{"compound": "PdRuF6", "space_group": "R-3, no. 148", "system": "+1% (0001) biaxial strain, out-of-plane dimension fixed", "method": "DFT-HSE06", "highest spin magnetic moment among all atomic sites [μB]": 1.722}
{"compound": "MnPd4Al", "space_group": "Cmmm, no. 65", "method": "DFT-r2SCAN", "K_0 [GPa]": 161}
{"compound": "ZnTaO3F", "space_group": "P-1, no. 2", "system": "point defect Eu_Zn", "method": "r2SCAN with HSE06 band edges", "zero-phonon line energy E_ZPL for capture of a hole by the defect with charge 0 [eV]": 3.72, "reorganization energy for hole capture by the q = 0 defect [eV]": 0.79, "mean phonon energy E_ph for capture of a hole by the 0 charge state [meV]": 67, "lower bound on the Huang–Rhys factor S for hole capture in charge state 0": 11.9, "ΔE_b (classical, nonradiative hole capture, q = 0) [eV]": 2.69, "luminescence band maximum for radiative capture of a hole by the defect with charge 0 [eV]": 2.92}
{"compound": "NaSeO4", "space_group": "P-1, no. 2", "method": "DFT-HSE06", "computed energy band gap [eV]": 5.14}
{"compound": "YAl7N8", "space_group": "Cm, no. 8", "system": "point defect Cr_Al", "method": "r2SCAN, against HSE06's band edges", "donor ionisation energy (E_C − E_D) [eV]": 2.16, "acceptor ionization energy [eV]": 3.30, "trap depth of the deepest defect level, relative to the nearest band edge [eV]": 2.16, "peak emission energy E_em of the defect [eV]": 1.61, "classical capture barrier [eV]": 0.86}
{"compound": "Cs3YF6", "space_group": "I4/mmm, no. 139", "method": "DFT-r2SCAN", "computed smallest direct band-gap energy E_g,dir [eV]": 6.09}
{"compound": "Ca5Rh12Ga7", "space_group": "R-3m, no. 166", "method": "DFT-r2SCAN", "width of the energy range where the principal components of Re ε differ in sign [eV]": 0.00, "mean imaginary dielectric constant ε₂ due to interband transitions at wavelengths of 800 to 2500 nm": 46}
{"compound": "Mg8ZnN6", "space_group": "P63/mcm, no. 193", "method": "r2SCAN + spin-orbit coupling", "relaxation-time-normalized electrical conductivity of the undoped crystal parallel to the a axis at 900 K [×10¹⁸ per Ω m s]": 0.00090, "relaxation-time-normalized electrical conductivity of the undoped crystal parallel to the c axis at 900 K [×10¹⁸ per Ω m s]": 0.00084}
{"compound": "Fe4Pt5Ag", "space_group": "P4/mmm", "method": "DFT-r2SCAN", "3d-projected electron count per Fe site in the occupied bands": 6.5, "occupied Fe 3d band center relative to the Fermi level [eV]": -3.38, "5d-projected electron count per Pt site in the occupied bands": 9.1, "occupied Pt 5d band center relative to the Fermi level [eV]": -3.56, "4d-projected electron count per Ag site in the occupied bands": 9.8, "occupied Ag 4d band center relative to the Fermi level [eV]": -4.50}
{"compound": "ZnSnSbAs", "space_group": "Cc", "method": "HSE06 + spin-orbit coupling", "intrinsic conductivity normalised by the scattering time τ along the axis of highest σ at room temperature [×10¹⁸ per Ω m s]": 0.00016, "intrinsic conductivity normalised by the scattering time τ along the axis of highest σ at 600 K [×10¹⁸ per Ω m s]": 0.034, "intrinsic conductivity normalised by the scattering time τ along the axis of highest σ at 900 K [×10¹⁸ per Ω m s]": 0.27, "relaxation-time-normalized conductivity at room temperature (undoped, second-highest principal value) [×10¹⁸ per Ω m s]": 9.7e-05, "relaxation-time-normalized conductivity at 600 K (undoped, second-highest principal value) [×10¹⁸ per Ω m s]": 0.023, "relaxation-time-normalized conductivity at 900 K (undoped, second-highest principal value) [×10¹⁸ per Ω m s]": 0.19}
{"compound": "Sc2Ga3Al", "space_group": "P63/mmc", "method": "DFT-r2SCAN", "electric field gradient V_zz at Sc [×10²¹ V/m²]": -0.04, "electric field gradient V_zz at Ga [×10²¹ V/m²]": 3.79, "EFG asymmetry (Ga)": 0.61, "Ga quadrupolar coupling magnitude [MHz]": 15.7, "highest nuclear quadrupole resonance frequency of gallium [MHz]": 8.31, "electric field gradient V_zz at Al [×10²¹ V/m²]": 1.80}
{"compound": "β-tungsten monoboride", "space_group": "Cmcm, no. 63", "method": "DFT-r2SCAN", "V/N [Å^3/atom]": 10.3, "experiment": "WB (I41/amd): volume = 10.27 Å³/atom (diffraction)"}